delafossite CuFeO2 in R-3m, double counting: following, bands: pbesol, kelvin: 600, wavelength: 633 / PBEsol+DMFT at 600 K with no U on the anions / paramagnetic band gap in the DMFT optical calculation 1.8 eV / DMFT-calculated reflectivity R at λ = 633 nm 20 % / DMFT absorption coefficient at 633 nm 0.3 per μm / photon energy at α = 5 × 10⁴ cm⁻¹ for an insulator in DMFT 2.6 eV / solar absorptance αs of a 200 nm thick film (DMFT) 20 % [observed: CuFeO2 (R-3m): optical gap = 1.47 eV (at an unstated temperature)]
Ag2ZnMnO4 in P2/m, #10 / r2SCAN+U / stiffness matrix element C44 12.2 GPa / stiffness matrix element C55 13.6 GPa / stiffness matrix element C66 54.6 GPa / stiffness matrix element C15 0.4 GPa / stiffness matrix element C25 -2.1 GPa / stiffness matrix element C35 -8.6 GPa
delafossite copper scandium oxide in R-3m, #166, Co_Sc center / r2SCAN with HSE06 band edges / (0/-) CTL above the VBM 1.19 eV / (0/-) CTL below the CBM 2.41 eV / (-/2-) CTL above the VBM 3.28 eV / (-/2-) CTL below the CBM 0.32 eV
ordered AlAs0.5P0.5 in P-4m2, #115, As_i center / r2SCAN with HSE06 band edges (remark: further charges may be stable) / (3+/+) CTL above the VBM 0.26 eV / (3+/+) CTL below the CBM 1.66 eV / (0/-) CTL above the VBM 1.21 eV / (0/-) CTL below the CBM 0.71 eV
C8H5NOS2 in Pna21, #33 / r2SCAN+rVV10 / average atomic basin volume of carbon from Bader analysis 10.2 Å3 / average atomic basin volume of hydrogen from Bader analysis 6.0 Å3 / average atomic basin volume of oxygen from Bader analysis 18.2 Å3 / average atomic basin volume of nitrogen from Bader analysis 15.2 Å3 / average atomic basin volume of sulfur from Bader analysis 24.0 Å3
ZnFeGeO4 in P4122, #91 / HSE06 hybrid DFT / calculated Eg^dir 1.90 eV
CsMgI3 (cesium magnesium iodide) in P63/mmc, #194 / vdW-DF3-opt1 / mean atomic volume 39.1 Å^3/atom
YPdP in F-43m / DFT (PBEsol) (remark: doubtful) / static εr 18.7
LiAlP4O12 in Pbcn, #60 / r2SCAN + spin-orbit coupling / spin-orbit-induced spin splitting in the valence band 0.00 meV / k-linear spin-splitting coefficient of the valence band 0.00 eV Å / SOC-induced conduction-band spin splitting 0.00 meV / spin-splitting coefficient αCB 0.00 eV Å
ordered Sn0.5Ge0.25Si0.25 in I-42d, #122 / HSE06 hybrid DFT / calculated Eg (direct) 0.605 eV
AgTaCl6 in R-3, #148 / r2SCAN+rVV10 / number of electrons in occupied 4d states per Ag atom 9.9 / band center ε_4d − E_VBM of occupied Ag states -1.66 eV / number of electrons in occupied 5d states per Ta atom 3.3 / number of electrons in occupied 3p states per Cl atom 5.4 / band center ε_3p − E_VBM of occupied Cl states -2.51 eV
Nb2Mo2C3 in C2/m / r2SCAN meta-GGA / magnetic moment per atom 0.00 Bohr magnetons per atom